{"compound": "rock-salt CaO", "space_group": "Fm-3m", "method": "LDA", "linear CTE α_avg (300 K) [×10⁻⁶ K⁻¹]": 10.63, "macroscopic Grüneisen parameter at 300 K": 1.567, "heat capacity at constant pressure (300 K) [J/(mol K)]": 42.20, "third-law entropy at 298.15 K [J/(mol K)]": 38.36, "observed": "linear thermal expansion coefficient = 13.8 10⁻⁶/K (rock salt), Grüneisen parameter = 1.35 (300 K), heat capacity = 42.8 J/(mol K) (lime, 298 K), standard entropy = 9.5 cal/(mol K) (cubic)"}
{"compound": "FK", "space_group": "Fm-3m", "method": "GGA-PBE", "linear CTE α_avg (300 K) [×10⁻⁶ K⁻¹]": 36.60, "macroscopic Grüneisen parameter at 300 K": 1.616, "heat capacity at constant pressure (300 K) [J/(mol K)]": 50.06, "third-law entropy at 298.15 K [J/(mol K)]": 69.32, "observed": "linear thermal expansion coefficient = 31.4 10⁻⁶/K (300 K), Grüneisen parameter = 1.5, heat capacity = 49.04 J/(mol K) (298 K), standard entropy = 66.6 J/(mol K) (298.15 K, evaluated compilation)"}
{"compound": "ClK", "method": "GGA-PBEsol", "linear CTE α_avg (300 K) [×10⁻⁶ K⁻¹]": 37.40, "macroscopic Grüneisen parameter at 300 K": 1.583, "heat capacity at constant pressure (300 K) [J/(mol K)]": 51.14, "third-law entropy at 298.15 K [J/(mol K)]": 82.82, "observed": "linear thermal expansion coefficient = 36 10⁻⁶/K (293 to 333 K), Grüneisen parameter = 1.54 (298 K, from expansion), heat capacity = 52.4 J/(mol K) (single crystal), standard entropy = 82.59 J/(mol K) (sylvite, 298 K)"}
{"compound": "Rh", "method": "GGA-PBEsol", "linear CTE α_avg (300 K) [×10⁻⁶ K⁻¹]": 7.689, "macroscopic Grüneisen parameter at 300 K": 2.293, "heat capacity at constant pressure (300 K) [J/(mol K)]": 24.68, "third-law entropy at 298.15 K [J/(mol K)]": 30.66, "observed": "linear thermal expansion coefficient = 8.3 10⁻⁶/K (fcc, 293 to 373 K), Grüneisen parameter = 2.26 (at normal volume (V/V0 = 1)), heat capacity = 24.9 J/(mol K) (300 K), standard entropy = 31.8 J/(mol K) (fcc, 298 K)"}
{"compound": "rocksalt CZr", "space_group": "Fm-3m", "method": "GGA-PBEsol", "linear CTE α_avg (300 K) [×10⁻⁶ K⁻¹]": 5.400, "macroscopic Grüneisen parameter at 300 K": 1.562, "heat capacity at constant pressure (300 K) [J/(mol K)]": 37.94, "third-law entropy at 298.15 K [J/(mol K)]": 33.06, "observed": "linear thermal expansion coefficient = 6.82 10⁻⁶/K, heat capacity = 9.13 cal/(mol K) (298.15 K), standard entropy = 33.32 J/(mol K) (298 K)"}
{"compound": "AgPt", "space_group": "P4/mmm", "method": "GGA-PBEsol", "linear CTE α_avg (300 K) [×10⁻⁶ K⁻¹]": 11.76, "macroscopic Grüneisen parameter at 300 K": 2.568, "heat capacity at constant pressure (300 K) [J/(mol K)]": 50.62, "third-law entropy at 298.15 K [J/(mol K)]": 81.74}
{"compound": "CsCl-type ScZn", "method": "GGA-PBEsol", "linear CTE α_avg (300 K) [×10⁻⁶ K⁻¹]": 11.81, "macroscopic Grüneisen parameter at 300 K": 1.320, "heat capacity at constant pressure (300 K) [J/(mol K)]": 49.36, "third-law entropy at 298.15 K [J/(mol K)]": 71.22}
{"compound": "half-Heusler PtSbY", "method": "GGA-PBEsol", "linear CTE α_avg (300 K) [×10⁻⁶ K⁻¹]": 9.450, "macroscopic Grüneisen parameter at 300 K": 1.825, "heat capacity at constant pressure (300 K) [J/(mol K)]": 73.17, "third-law entropy at 298.15 K [J/(mol K)]": 115.14}
{"compound": "B2 BePd", "method": "GGA-PBEsol", "linear CTE α_avg (300 K) [×10⁻⁶ K⁻¹]": 10.76, "macroscopic Grüneisen parameter at 300 K": 1.917, "heat capacity at constant pressure (300 K) [J/(mol K)]": 43.62, "third-law entropy at 298.15 K [J/(mol K)]": 48.02}
{"compound": "B₃GaP₄", "space_group": "P-43m", "method": "GGA-PBEsol", "linear CTE α_avg (300 K) [×10⁻⁶ K⁻¹]": 3.711, "macroscopic Grüneisen parameter at 300 K": 0.731, "heat capacity at constant pressure (300 K) [J/(mol K)]": 138.32, "third-law entropy at 298.15 K [J/(mol K)]": 113.52}
{"compound": "LiBeSb", "space_group": "P4/nmm", "method": "GGA-PBEsol", "linear CTE α_avg (300 K) [×10⁻⁶ K⁻¹]": 22.30, "linear thermal expansion coefficient perpendicular to the c axis at 300 K [×10⁻⁶ K⁻¹]": 15.92, "CTE ∥ c at 300 K [×10⁻⁶ K⁻¹]": 35.06, "macroscopic Grüneisen parameter at 300 K": 1.321, "heat capacity at constant pressure (300 K) [J/(mol K)]": 67.59, "third-law entropy at 298.15 K [J/(mol K)]": 84.15}
{"compound": "wulfenite (MoO₄Pb)", "method": "GGA-PBEsol", "linear CTE α_avg (300 K) [×10⁻⁶ K⁻¹]": 15.75, "macroscopic Grüneisen parameter at 300 K": 1.573, "heat capacity at constant pressure (300 K) [J/(mol K)]": 120.66, "third-law entropy at 298.15 K [J/(mol K)]": 159.48, "observed": "linear thermal expansion coefficient = 18.7 10⁻⁶/K (powder, 298 to 1173 K, high-temperature X-ray diffraction), Grüneisen parameter = 1.362 (298 K, Hill average from single-crystal elastic constants, ultrasonic pulse), heat capacity = 119.7 J/(mol K) (298.15 K, evaluated compilation), standard entropy = 39.7 cal/(mol K) (298 K)"}
{"compound": "La2BiSb", "space_group": "P4/mmm", "method": "GGA-PBEsol", "linear CTE α_avg (300 K) [×10⁻⁶ K⁻¹]": 10.56, "macroscopic Grüneisen parameter at 300 K": 1.484, "heat capacity at constant pressure (300 K) [J/(mol K)]": 99.16, "third-law entropy at 298.15 K [J/(mol K)]": 180.76}
{"compound": "B2 AlNi", "system": "at 2.5 GPa", "method": "GGA-PBEsol", "linear CTE α_avg (300 K) [×10⁻⁶ K⁻¹]": 10.96, "macroscopic Grüneisen parameter at 300 K": 1.891, "heat capacity at constant pressure (300 K) [J/(mol K)]": 45.56, "third-law entropy at 298.15 K [J/(mol K)]": 50.26, "observed": "AlNi (Pm-3m) at ambient pressure: linear thermal expansion coefficient = 15.3 10⁻⁶/K (mean up to 1000 C), heat capacity = 45.9 J/(mol K) (300 K); AlNi (cubic, Pm-3m) at ambient pressure: standard entropy = 54.1 J/(mol K) (298 K)"}
{"compound": "ordered Sn₀.₅Si₀.₅C", "space_group": "P-4m2", "method": "PET-OMAD-S (machine-learned potential)", "linear CTE α_avg (300 K) [×10⁻⁶ K⁻¹]": 3.079, "macroscopic Grüneisen parameter at 300 K": 0.738, "heat capacity at constant pressure (300 K) [J/(mol K)]": 33.04, "third-law entropy at 298.15 K [J/(mol K)]": 29.56}
{"compound": "rock-salt SrO", "space_group": "Fm-3m", "method": "LDA", "linear CTE α_avg (300 K) [×10⁻⁶ K⁻¹]": 11.26, "macroscopic Grüneisen parameter at 300 K": 1.558, "heat capacity at constant pressure (300 K) [J/(mol K)]": 45.30, "third-law entropy at 298.15 K [J/(mol K)]": 53.18, "observed": "linear thermal expansion coefficient = 13.5 10⁻⁶/K (NaCl type), Grüneisen parameter = 1.743 (rock salt, 298 K, thermodynamic, from expansion, bulk modulus and heat capacity), heat capacity = 45 J/(mol K) (298 K), standard entropy = 54.4 J/(mol K) (298 K)"}